Calculated properties

compound & symmetry & case & functional & result & expt. \\
\hline
RbLiS & P4/nmm & - & DFT (r2SCAN) & √⟨u_c²⟩ of Rb at 298 K 0.139 Å; Rb RMS displacement ⊥ c at 298 K 0.132 Å; √⟨u_c²⟩ of Li at 298 K 0.138 Å; Li RMS displacement ⊥ c at 298 K 0.137 Å; √⟨u_c²⟩ of S at 298 K 0.123 Å; S RMS displacement ⊥ c at 298 K 0.107 Å & - \\
K2NiF4-type Ca$_2$GeO$_4$ & - & - & AFQMC on the volume (with the RPA's size correction) & AFQMC bulk modulus 160 GPa; V$_0$ (AFQMC) 11.70 Å³/atom; relative change in cell volume on going from DFT to auxiliary-field QMC 0.5 % & Ca2GeO4 (Pnma): volume 14.46 Å³/atom (295 K, diffraction) \\
TiPd8 & I4/mmm & - & DFT-PBEsol & V/N 14.5 Å³/atom & - \\
K2S2O5 & P21/m & - & DFT (r2SCAN) & highest phonon frequency ω$_{max}$ 1212 1/cm; frequency of the highest longitudinal optical (LO) mode at the Γ point 1212 1/cm; average phonon frequency 384 1/cm; Debye temp. (from avg. phonon frequency) 737 K; width of the largest phonon bandgap 322 1/cm; zero-point energy 71.5 meV/atom & - \\
MgB$_4$ & Pnma & temperature: 300, mass of: Mg, mass: 4.0 & Boltzmann equation in the hybrid HSE06, with Mg's mass set to 4 & proportion of lattice thermal conductivity due to interband phonon tunnelling at 300 K (Boltzmann transport, HSE06, modified mass for one element) 1.65 %; proportion of heat-carrying phonon scattering due to 4-phonon interactions at 300 K (Peierls-Boltzmann equation, HSE06 hybrid functional, one element assigned a different mass) 5.1 %; κ$_L$-weighted median phonon MFP at 300 K (HSE06 BTE, one element's atomic mass modified) 159.1 nm; κ$_L$ along a at 300 K (HSE06 BTE, one element's mass changed) 36.12 W/mK; lattice thermal conductivity along the b axis at 300 K from the Boltzmann transport equation in HSE06 with the atomic mass of one element changed 50.99 W/mK; HSE06 phonon thermal conductivity in the c direction at 300 K from the Boltzmann transport equation with the mass of one atomic species changed 36.54 W/mK & - \\
Ba$_2$GeTe$_2$S$_2$ & P2$_1$/m & - & r²SCAN and r²SCAN+rVV10 & ε$_s$ 11.3 & - \\
orthorhombic cordierite Mg$_2$Al$_4$Si$_5$O$_{18}$ & - & neutral Al-on-Mg antisite defect (Al$_{Mg}$), 58-atom simulation cell & DFT (r2SCAN) & theoretical largest spacing between adjacent energy levels near the Fermi level 5.476 eV; theoretical HOMO-LUMO gap 0.000 eV & - \\
Sr2Pd3Au4 & Fmmm & - & DFT (r2SCAN) & 4d-projected local density of states at the Fermi level per eV per strontium atom 0.22; 4d-projected local density of states at the Fermi level per eV per palladium atom 0.34; 5d-projected local density of states at the Fermi level per eV per gold atom 0.058 & - \\
ordered CuBSe$_{0.5}$S$_{1.5}$ & C2 & - & DFT (r2SCAN) & D$_{calc}$ 4.57 g/cc; energy relative to competing phases 21 meV/atom; cohesive energy per atom 4.32 eV atom⁻¹ & - \\
Cu6Sn5 & C2/c & - & DFT (r2SCAN) & ΔE$_f$ 0.02 eV atom⁻¹ & formation enthalpy -77.4 kJ/mol (η', 298 K) \\
Li$_2$PdGa & F$\bar{4}$3m & - & DFT (r2SCAN) & D$_{calc}$ 5.71 g/cc; energy relative to competing phases -22 meV/atom; cohesive energy per atom 3.06 eV atom⁻¹; D(E$_F$) 0.34 per eV per atom & - \\
ordered Cd$_{0.875}$Zn$_{0.125}$S$_{0.75}$Se$_{0.25}$ & P3m1 & neutral S monovacancy (V$_{S}$) (site 6 of 6), 48-atom supercell, elemental reference states & r²SCAN+D3(BJ)-ATM+SOC & E$_{form}$ 3.14 eV & - \\
C$_5$H$_6$AgNO$_3$ & P2$_1$ & - & r²SCAN+rVV10 & ΔE$_{hull}$ 190 meV/atom; cohesive energy per atom 4.76 eV atom⁻¹; D$_{calc}$ 2.61 g/cc & - \\
C$_{12}$H$_{26}$N$_2$O$_{10}$ & P$\bar{1}$ & - & r²SCAN+rVV10 & ΔE$_{hull}$ 107 meV/atom; cohesive energy per atom 4.42 eV atom⁻¹; D$_{calc}$ 1.52 g/cc & - \\
BaCdIn$_3$ & I$\bar{4}$m2 & +2% axial strain along [100] at fixed cross-section & PET-MAD-S 1.6 (machine-learned potential) & E$_{strain}$ 2.176 meV/atom; axial stress under uniaxial loading (tensile positive) 1.217 GPa & - \\
Fe2Co2Al7 & C2/m & - & DFT (r2SCAN) & largest site-resolved magnetic moment 2.00 μ_B; saturation magnetic polarisation J$_s$ 0.40 T; Fermi-level spin polarization magnitude 22 %; E(lowest non-FM order) − E(FM) 18 meV per magnetic atom & - \\
δ′-LiAl$_3$ & Pm$\bar{3}$m & - & DFT (r2SCAN) & B$_0$ 70 GPa & - \\
Ca$_2$ZnAsN & P2$_1$/m & - & DFT (r2SCAN) & vibrational frequency with the highest IR intensity 606 1/cm; intensity of the strongest infrared line 1314 km/mol; combined IR intensity of all vibrational modes 3745 km/mol; highest infrared-active longitudinal optical mode frequency 679 1/cm & - \\
PbSnS3 & Pnma & carriers: electrons & hybrid DFT (HSE06) & minimum eigenvalue of the electron effective mass tensor at the HSE06 level 0.33 mₑ; maximum eigenvalue of the electron effective mass tensor at the HSE06 level 3.78 mₑ; n-type DOS effective mass m$_d$* at the HSE06 level 1.34 mₑ; assured electron density-of-states effective mass (HSE06) 1.28 mₑ; N$_v$*K* (electrons, HSE06) 4; assured HSE06 conduction-band complexity factor 3.8 & - \\
Ca$_2$CoNaN & P4/mmm & - & r²SCAN-L & theoretical bandgap energy 0.00 eV & - \\
V12W3Mo & P4/mmm & - & DFT (r2SCAN) & 3d-projected local density of states at the Fermi level per eV per vanadium atom 1.22; 5d-projected local density of states at the Fermi level per eV per tungsten atom 0.48; 4d-projected local density of states at the Fermi level per eV per molybdenum atom 0.47 & - \\
LaYNi10 & Pmmm & - & DFT (r2SCAN) & Drude plasma energy ħΩ_p 3.74 eV; r.m.s. Fermi speed 3.21 ×10⁵ m/s; ρ·λ 13.1 ×10⁻¹⁶ Ω m²; minimum plasma energy ħω_p 3.55 eV; maximum Drude plasma frequency 4.02 eV; best-axis ρλ 10.8 ×10⁻¹⁶ Ω m² & - \\
Be$_3$V$_2$O$_8$ & C2 & temperature: 300 & hybrid DFT (HSE06) & lattice thermal conductivity along the c axis at 300 K (BTE, HSE06) 9.23 W/mK & - \\
cubic Y2O3 & Ia-3 & interstitial Mn & r²SCAN with HSE06 band edges & number of unpaired electrons (q = +4) 3; number of unpaired electrons (q = +3) 4; number of unpaired electrons (q = +2) 5; number of unpaired electrons (q = +1) 4; number of unpaired electrons (q = -1) 2 & - \\